DFT results

MEAM (force field) predicts that L12 FePd3 ((110) biaxial strain, ε = +1.5%) has an elastic strain energy of 4.683 meV per atom and a ⟨σ∥⟩ (tension positive) of 3.491 GPa.

PET-OMAD-S (machine-learned potential) predicts that CaZnGa2Al [I-4m2] (-1.5% biaxial strain in the (001) plane) has a cell volume per atom of 18.4 Å^3/atom.

r2SCAN gives Ca5Pt2Ge [I4/mcm] a smallest platinum–platinum separation d_min of 2.69 Å, a nearest-neighbour Ca–Pt distance of 2.95 Å and a nearest-neighbour Ca–Ge distance of 3.24 Å.

r2SCAN+U gives the (100) surface of SmTiO3 [Pnma] (ending in 2 O over Sm) a change in distance of the outermost O atoms from the slab midplane on relaxation of -0.22 Å.

r2SCAN+rVV10 gives the (11-20) surface of rhombohedral ordered Cd0.2Zn0.8Se [R3m] an E_surf of 0.49 J/m2.

r2SCAN predicts that orthorhombic Nb6Mo5Fe [Immm] (remark: metallic, and in good metals electrons carry most of the heat) has a bulk/shear modulus ratio of 2.74, a speed of longitudinal sound waves of 5.81 km/s, a transverse sound velocity of 2.88 km/s, an average sound velocity of 3.23 km/s, a θD of 379 K and a glass limit of κ_lat of 1.0 W/m·K.

r2SCAN gives BaSr2CaPd [P4/mmm] a net spin moment of 0.10 μB/atom.

HSE06 gives the (C_O + Fe_Ga) complex in β-Ga2O3 (remark: the host may rearrange around C_O–Fe_Ga(+5); C_O–Fe_Ga(+5) may not be converged) a (5+/3+) level relative to the valence band maximum of 1.87 eV and a (5+/3+) level's depth below the conduction band minimum of 2.31 eV.

r2SCAN+U predicts that CsPu2Cl6 [C2/m] has a magnetic moment at the Pu site of 5.12 μ_B.

r2SCAN+rVV10 with HSE06 band edges gives an Al_Mg center in orthorhombic Ba2MgAs2 [Cmc21] a (+/0) level relative to the valence band maximum of 1.44 eV and a (+/0) level's depth below the conduction band minimum of 0.02 eV.

Experiment gives unstrained Au3Cu (Pm-3m) a volume of 15.58 Å³/atom (diffraction). PET-OMat-S (machine-learned potential) gives L12-ordered Au3Cu ((110) biaxial strain, ε = -2%) a cell volume per atom of 16.3 Å^3/atom.

r2SCAN gives orthorhombic MnHf2TaN5 [Cmcm] a cell volume per atom of 11.2 Å^3/atom.

r2SCAN+U predicts that ZnCoF4 [P21/c] has a bulk/shear modulus ratio of 3.19, a speed of longitudinal sound waves of 5.88 km/s, a transverse sound velocity of 2.76 km/s, an average sound velocity of 3.11 km/s, a θD of 409 K and a glass limit of κ_lat of 1.2 W/m·K.

r2SCAN with HSE06 band edges gives N on O's site in LuY3O6 [C2] (site 4c at 0.14 0.38 0.26, in the growth that favours it most) (remark: further charges may be stable) a ΔEf(q = +3) with the Fermi energy at the VBM of -2.08 eV, a ΔEf(q = +2) with the Fermi energy at the VBM of -0.99 eV, a ΔEf(q = 0) with the Fermi energy at the VBM of 2.17 eV and a ΔEf(q = -1) with the Fermi energy at the VBM of 4.59 eV.

r2SCAN+rVV10 gives Fe2Mn2Al [R-3m] a formation energy per atom of -0.09 eV per atom.

r2SCAN+rVV10 gives the (102) surface of MoCr2Mn2 [I4/mmm] an E_surf of 2.60 J/m2.

r2SCAN+rVV10 gives rhombohedral La8PtP3Te4 [R-3m] a Vzz(P) of -0.61 ×10²¹ V/m² and a ηQ(P) of 0.72.

r2SCAN+rVV10 and r2SCAN predicts that hexagonal In2S3 [P61] has an average energy of the polar longitudinal-optic modes of 33 meV.

r2SCAN gives βII-Li3VO4 a maximum polar-mode LO frequency ωLO of 940 cm^-1.

r2SCAN gives parkerite-type Ni3Bi2Se2 a N_3d(EF) of Ni in states/(eV·Ni atom) of 0.31, a N_6s(EF) of Bi in states/(eV·Bi atom) of 0.013, a N_6p(EF) of Bi in states/(eV·Bi atom) of 0.36 and a N_4p(EF) of Se in states/(eV·Se atom) of 0.18.

r2SCAN predicts that NaDyO2 [I41/amd] has a nearest-neighbour Dy–O distance of 2.28 Å and a nearest-neighbour Na–O distance of 2.31 Å.

r2SCAN gives cubic Y2CuAg [Fm-3m] an imaginary part of the dielectric constant due to interband transitions at 3 eV of 6.1 and an imaginary part of the dielectric constant due to interband transitions at 5 eV of 6.4.

r2SCAN+U gives orthorhombic Zn3CoO4 [Pmn21] a net spin moment of 0.00 μB/atom.

RPA+ on HSE06's orbitals predicts that strontium vacancy hopping in fluorite-type SrF2 (q=-2) (remark: not checked against measurements) has a migration barrier for the shortest hop (4.09 Å) of 2.29 eV.

r2SCAN gives Ti3TaMn2 [P4/mmm] a saturation magnetic polarisation Js of 0.11 T and a spin polarization at the Fermi level of -45 %.

PBEsol predicts that tetragonal Mg5PdZn [P4/mmm] has a density of states within about 0.2 eV of the Fermi energy of 0.375 states/eV per atom, a Voigt–Reuss–Hill shear modulus of 28.34 GPa, an aggregate Young's modulus Y (VRH) of 71.89 GPa, a C11 of 97.31 GPa, a C12 of 21.79 GPa and a C13 of 40.99 GPa.

r2SCAN gives Sr4O(SeO3)Se2 [Pm] (remark: without LO-TO splitting) a highest Γ-point phonon frequency of 714 cm^-1.

r2SCAN gives tetragonal ScWRh6 [P4/mmm] a DOS at the Fermi level of 0.56 per eV per atom.

r2SCANh predicts that monoclinic Ta2V4O9 [C2/c] has a cell volume per atom of 11.0 Å^3/atom.

r2SCAN predicts that a random mixed crystal of La1.25In0.75O3 [Ia-3] (remark: The cell didn't keep the structure that is given, since its atoms moved up to 0.9 Å from their sites, so its values are those of a distorted form) has an average In–O bond length of 2.27 Å and an average La–O bond length of 2.43 Å.

HSE06 predicts that tetragonal Rb2MnSnS4 [I-4] has a computed minimum direct energy gap of 2.83 eV and a computed Eg (with SOC) of 2.83 eV.

r2SCAN+rVV10 predicts that cubic Laves phase NdPt2(111) on a hexagonal AlN(11-20) substrate has a minimum distance across the interface d_min of 2.17 Å and an interface dipole potential of 0.225 eV.